DFT results

With HSE06+SOC, we obtain for hole carriers in triclinic Ca₂(SO₃)(SO₄) (P-1) (remark: The holes are so heavy that they may hop rather than move in bands, which the calculation assumes) a peak thermoelectric power factor per relaxation time at room temperature of 5.5 ×10¹⁰ W/(m K² s), a peak thermoelectric power factor per relaxation time at 600 K of 6.0 ×10¹⁰ W/(m K² s) and a peak thermoelectric power factor per relaxation time at 900 K of 5.7 ×10¹⁰ W/(m K² s).
With PBEsol, we obtain for tetragonal BaFe₂PAs (I4mm) (-1.5% [100] uniaxial strain) a min. optical phonon freq. at Γ (imag. as negative) of 100.9 cm-1.
Calculations on tetragonal copper zinc tin sulfide (I-42m) with r²SCAN+SOC (remark: The undoped crystal's own electrons and holes change the coefficient by 10 μV/K or more up to 10¹⁹ per cm³ at 600 K and up to 10²⁰ at 900 K, and the second set's often at heavier doping and lower temperature too. Those values, of which some even have their sign reversed, hang on the gap, and on giving electrons and holes the same relaxation time. r2SCAN usually makes a gap too narrow. HSE06 gives these bands a gap of 1.16 eV) yield an undoped electrical conductivity over relaxation time at room temperature of 0.0029 ×10¹⁸ per Ω m s, an undoped electrical conductivity over relaxation time at 600 K of 0.19 ×10¹⁸ per Ω m s and an undoped electrical conductivity over relaxation time at 900 K of 0.91 ×10¹⁸ per Ω m s.
With r²SCAN, we obtain for CaSe2 (I4/mcm) a ΔEf of -1.5 eV per atom.
With PBEsol, we obtain for monoclinic RhCo₅ (C2/m) a mean Rh-site bond distance (CN = 12) of 2.532 angstrom.
With HSE06, we obtain for an Oᵢ-Oᵢ pair in quartz (silicon dioxide) (P3₂21) (remark: O_i–O_i(-3) is lower with its parts further apart; O_i–O_i(-3) may not be converged) a binding energy of the complex for Fermi energy at the conduction band edge (energy released on pairing) of -4.95 eV.
With r²SCAN+SOC, we obtain for FeRhIr4 (Pmmm) a Rh orbital moment for magnetization along the b axis of 0.005 μ_B and a mL(Fe) with spins along the c direction of 0.101 μ_B.
With r²SCAN, we obtain for monoclinic Ca₂AsPO₇ (Cm) (remark: signs depend on the cell's orientation) a purely electronic Pockels coefficient r31 of 0.02 pm/V, a purely electronic Pockels coefficient r62 of 0.06 pm/V, a purely electronic Pockels coefficient r21 of 0.06 pm/V, a purely electronic Pockels coefficient r23 of -0.01 pm/V, a purely electronic Pockels coefficient r53 of 0.02 pm/V and a purely electronic Pockels coefficient r11 of -0.62 pm/V.
With r²SCAN, we obtain for the 121Sb Mössbauer spectrum of In2CrSbO8 (Cmmm) a δ(Sb) relative to InSb of 7.79 mm/s, a Mössbauer quadrupole coupling of antimony of -5.49 mm/s, a Vzz at the Sb nucleus of 12.5 ×10²¹ V/m² and a quadrupole asymmetry parameter for antimony of 0.85.
With r²SCAN, we obtain for tetragonal Sr₂MnS₂F₂ (P-4m2) a modulus of rigidity (G) of 34.4 GPa, a Young's modulus E of 87.0 GPa, a Poisson coefficient of 0.27, a theoretical density of 4.03 g/cc, a bulk modulus B of 61.8 GPa and an AU of 0.38.
With r²SCAN+rVV10, we obtain for P-3m1 TiS2(0001) on Fm-3m Rb2TeCl6(111) an interfacial work of separation of 0.228 J m⁻², a shortest film–substrate distance of 3.35 angstrom and an interface dipole potential step ΔV of 0.170 eV.
Calculations on tetragonal Pt₈Al₂₁ (I4₁/a) with r²SCAN yield a ΔEf of -0.8 eV per atom. Experimentally, Pt8Al21 (I41/a) has a formation enthalpy of -2088 kJ/mol (quoted from the de Boer and Pretorius compilations).
With r²SCAN+rVV10 with HSE06 band edges, we obtain for Sn on Ga's site in MgGa2SnAs4 (I-42m) (in the growth that favours it most) a midgap formation energy of -0.04 eV.
With r²SCAN+rVV10, we obtain for triclinic NaScSn₂F₈ (P-1) an occupation n_2p per F atom of 5.6 and an occupied F 2p band center relative to the valence band maximum of -3.73 eV.
With HSE06, we obtain for orthorhombic PdCd (Pnma) a min. optical phonon freq. at Γ (imag. as negative) of 61.71 cm-1.
With HSE06, we obtain for cubic Cs₈PtAu₆ (Fm-3m) a theoretical lowest direct bandgap of 1.74 eV and a theoretical E_gap with SO coupling of 1.50 eV.